Calculated properties

Calculations on Sm2Ni3Si5 (space group Ibam, no. 72) with r2SCAN yield a mean interband ε2 from 800 to 2500 nm of 37.
Calculations on FeNbTe2 (space group P2_1/c, no. 14) with r²SCAN+rVV10 yield a field gradient Vzz (Fe) of 4.98 ×10²¹ V/m², a field gradient's asymmetry (Fe) of 0.17, a field gradient Vzz (Nb) of 7.76 ×10²¹ V/m², a field gradient's asymmetry (Nb) of 0.69, a quadrupole coupling size (Nb) of 60.0 MHz and a highest NQR line (Nb) of 9.60 MHz.
With HSE06, we obtain for double perovskite Ba2ScTaO6 a calculated band gap of 4.70 eV. When Ba2ScTaO6 (Fm-3m) is measured, the band gap is 4.66 eV (powder, diffuse reflectance).
Calculations on Cs2RbNpBr6 (space group P2_1/c, no. 14) with r²SCAN+rVV10 yield an energy above hull of 28 meV/atom, a cohesive energy of 3.63 eV/atom, a density of 4.26 g/cm³ and a formation energy with spin-orbit coupling of -1.984 eV/atom.
With HSE06, we obtain for Sr3NbN3 (space group Cmcm, no. 63) a calculated smallest direct gap of 1.702 eV.
With r2SCAN, we obtain for the (001) face of ScHfNi (space group Pnma, no. 62) (7.6-Å-thick slab) a surface energy of 1.84 J/m2.
With r²SCAN+rVV10 shifted to the HSE06 gap, we obtain for C14H10N2NiO4S4 (space group P-1, no. 2) a refractive index at 589 nm (at 39° from b) of 1.75, a refractive index at 589 nm (at 44° from a) of 2.13 and a refractive index at 589 nm (at 57° from b) of 2.98.
With r²SCAN+rVV10, we obtain for SrYAgTe2Se (space group Cmcm, no. 63) (300 K) a lattice thermal conductivity (a) of 1.9 W/(m K), a lattice thermal conductivity (b) of 1.2 W/(m K) and a lattice thermal conductivity (c) of 1.4 W/(m K).
Calculations on BaPt2SbAs (space group P2_1/m, no. 11) with HSE06 yield a calculated band gap of 0.00 eV.
Calculations on Ca2InNbO6 (space group P2_1/c, no. 14) (600 K) with r2SCAN yield a frequency below which heat is carried (50%) of 65 cm-1 and a frequency below which heat is carried (90%) of 236 cm-1.
With r²SCAN+rVV10, we obtain for the (110) face of ordered Ba0.75Sr0.25S (space group P4/mmm, no. 123) (Ba3SrS4-terminated, with Ba3SrS4 beneath, from the bulk band edges) a surface ionization energy of 4.65 eV.
With r²SCAN+rVV10 shifted to the HSE06 gap, we obtain for Tl3LaSm2Te6 (space group C2/m, no. 12) (remark: 4f levels left out) a calculated onset above band gap of 1.29 eV, an onset of direct absorption at 10 per μm of 2.91 eV, a direct absorption at 589 nm of 0.016 per μm and an efficiency of an ideal solar cell 0.5 μm thick by direct absorption of 5.6 %.